First-principles data

Task: estimate the PET-MAD-S 1.6 (machine-learned potential) result for a nanosheet of GeBi2SeTe3 (double layer, interlayer rotation 180°, Se at the Bi top site) (remark: doubtful: it includes the strain energy of another functional's geometry).
Answer: binding energy of the two layers 0.131 J/m²

Task: estimate the HSE06 hybrid DFT result for cubic strontium magnesium tungstate.
Answer: computed band gap 4.3 eV
When Sr2MgWO6 (I4/m) is measured, the optical gap is 3.6 eV (onset of absorption, approximate).

Q: What does r2SCAN meta-GGA give for hexagonal close-packed titanium (-3.6% equibiaxial strain in (0001))?
A: The lowest optical phonon at the zone centre (negative if imaginary) is 134.5 cm⁻¹, the resistivity from phonons at 300 K (in the basal plane) is 46.93 μΩ cm, the resistivity from phonons at 300 K (along c) is 41.36 μΩ cm, the electron-phonon coupling constant λ is 0.478 and the electrons' mean free path at 300 K is 3.224 nm.
In the lab, unstrained Ti (hcp, P63/mmc) shows an electron–phonon coupling constant of 0.38. In the lab, unstrained Ti (hexagonal, P63/mmc) shows a resistivity of 48 μΩ cm (single crystal, along c, 298 K). In the lab, unstrained Ti (α, hexagonal close-packed, P63/mmc) shows a resistivity of 45.35 μΩ cm (single crystal, in the basal plane, 298 K).

Q: What does DFT (PBEsol) give for Cs2AgYCl6 [Fm-3m] (+2% biaxial strain in the (001) plane, other dimensions held)?
A: The computed band gap is 3.5 eV.

Q: What does r2SCAN meta-GGA give for barium hexaselenohypodiphosphate [P21/c, No. 14]?
A: The volume is 30 Å³ per atom.
In the lab, Ba2P2Se6 (P21/c) shows a volume of 28.68 Å³/atom (diffraction).

Q: What does r2SCAN meta-GGA give for the rubidium chloride RbCl3 [Pm-3n, No. 223]?
A: The volume is 25 Å³ per atom.

Task: estimate the r2SCAN meta-GGA result for β-pearl ash [C2/c, No. 15].
Answer: electronic permittivity 2.29, lowest optical vibration 61 cm⁻¹, highest vibration at Γ, with the longitudinal shift 1513 cm⁻¹ and polar coupling factor 1/ε∞ − 1/ε0 0.287

Task: estimate the r2SCAN meta-GGA result for Li6SiS4I2 [P1, No. 1].
Answer: energy of formation -1.3 eV per atom

Task: estimate the r²SCAN+rVV10 result for Si(BO3)Cl [P-1, No. 2].
Answer: static permittivity 3

Task: estimate the r2SCAN meta-GGA result for Hf4IrPt3Si4 [Pm] (no spin).
Answer: computed band gap 0.0 eV

Task: estimate the DFT (PBEsol) result for cubic lithium sulphide (at 1.5 GPa).
Answer: lowest optical phonon at the zone centre (negative if imaginary) 355.4 cm⁻¹, mean lattice thermal conductivity at 300 K 16.49 W/(m K) and mean lattice thermal conductivity at 300 K with a single isotope of each element 17.29 W/(m K)

Task: estimate the DFT-LDA result for In4Al2N3P3 [Cm, No. 8].
Answer: energy of formation -0.3 eV per atom